Cd2SnSe4 in I-4; r²SCAN+rVV10, with polar phonons by Feynman's polaron; phonon-renormalised electron mass (Fröhlich polaron): 0.144 mₑ
LiCrSe2 in Cmmm; r²SCAN; maximum atomic magnetic moment μ_max: 2.98 μ_B; μ_0M_s: 0.47 T; spin polarization ratio at the Fermi energy (absolute value): 99 %; min(E_non-FM) − EFM: 4.3 meV per magnetic atom
Gd3Ni2 in C2/m; r²SCAN; formation enthalpy: -0.26 eV per atom
gamma-copper(I) iodide; r²SCAN; calculated density: 5.79 g/cm3; decomposition energy ΔEd (compound minus competing phases): 22 meV/atom; energy of cohesion: 2.77 eV per atom [expt.: density = 5.63 g/cm³ (marshite), cohesive energy = 2.65 eV per atom]
Hf₅CuSb₃ in P6₃/mcm; r²SCAN; magnetization M: 0.00 μB per atom
ZnTe grown at 600 °C (anion share 0) with P at a doping level of 10^18 cm⁻³; VASP (PBEsol with hybrid band edges); log₁₀ of the hole density in cm⁻³: 17.86; acceptor ionization energy EA: 0.0447 eV; log₁₀ solid solubility (cm⁻³): 18.45; dopant supersaturation: -0.151 eV
InGaN₂ in P3m1; PBEsol on HSE06 bands + spin-orbit coupling; 300 K ab-plane hole mobility μh: 55.83 cm2/V·s; mobility of holes in the c direction at 300 K: 33.11 cm2/V·s; mean mobility of holes parallel to the strained plane at 300 K: 55.83 cm2/V·s; μp normal to the strained plane at 300 K: 33.11 cm2/V·s
CrNbO4 in Cmmm, start: r²SCAN; G0W0 from r²SCAN; Eg (G0W0/r2SCAN): 1.46 eV; minimum spin-conserving direct band gap (r2SCAN+G0W0): 1.49 eV; spin splitting of the conduction band edge (r2SCAN+G0W0): 0.00 eV; VBM spin splitting from G0W0 with an r2SCAN starting point: 0.00 eV [expt.: CrNbO4 (alloy, P42/mnm): band gap = 2.39 eV (UV-vis diffuse reflectance)]
EuTiO3 in I4/mcm; HSE; magnetization M: 1.40 μB per atom [expt.: saturation moment per atom = 1.386 μB (powder, in a saturating field, 1.3 K, saturation magnetisation above 1.4 T)]
rhodium aluminide in P6₃/mmc; WC (remark: doubtful); average Fermi velocity: 5.110 10⁵ m/s
LaPtPb in P-62m; GGA-PBE; calculated density: 11.80 g/cm3; decomposition energy ΔEd (compound minus competing phases): -15 meV/atom; energy of cohesion: 5.11 eV per atom; D(EF): 0.44 per eV per atom
ScAlN₂ in P6₃mc; r²SCAN+rVV10; calculated density: 3.69 g/cm3; decomposition energy ΔEd (compound minus competing phases): 218 meV/atom; energy of cohesion: 6.14 eV per atom
BaPt2As2 in P21/m, no spin; r²SCAN; V/N: 21.5 Å³ per atom
Li7Cu4Si4 in P-4m2; r²SCAN; formation enthalpy: -0.23 eV per atom
GeSiC₂ in P4̄m2, +1% strain applied along the [001] axis; mBJ+SOC; calculated minimum direct energy gap: 2.606 eV
rubidium lead bromide in P4/mbm; r²SCAN with spin-orbit coupling; spin splitting at the top of the valence band with the r2SCAN meta-GGA: 0.000 meV; αR (VBM, r2SCAN): 0.00 eV Å; CBM spin splitting (r2SCAN): 0.000 meV; Rashba parameter at the conduction band minimum (r2SCAN): 0.00 eV Å; valley splitting at the valence band maximum (r2SCAN): 0.000 meV
KMoON in P63mc; r²SCAN+rVV10; calculated density: 5.70 g/cm3; energy of cohesion: 4.90 eV per atom
thallium chloride in Cmcm; an optimally tuned hybrid (PBE-based, with a spin-orbit correction); calculated Eg^dir − Eg (optimally tuned hybrid): 0.08 eV
Ca₂Pd₆Cd₁₁ in R3̄m; r²SCAN; magnetization M: 0.00 μB per atom
Si₂H₄Cl₃ in P1; r²SCAN+D4; magnetization M: 0.00 μB per atom
NaW₃O₉ in P3̄m1, wavelength: 633, thickness: 10; r²SCAN, from the optical spectrum; Drude plasma frequency: 4.09 eV
rock-salt ZrN in Fm-3m; GGA-PBEsol; DOS within ~0.2 eV of EF: 0.328 states/eV per atom; average Fermi velocity: 10.30 10⁵ m/s; polarization-averaged intraband plasma energy: 8.931 eV; ρ × λ (directional average): 6.536 10⁻¹⁶ Ω m² [expt.: ZrN (Fm-3m): plasma energy = 7.35 eV (film, 295 K, Drude-Lorentz fit to published optical spectra)]
orthorhombic potassium thioantimonate; r²SCAN+rVV10; V/N: 28.4 Å³ per atom [expt.: volume = 29.12 Å³/atom (diffraction)]
CsPd₂Se₂ in R3̄m; HSEsol; magnetization M: 0.00 μB per atom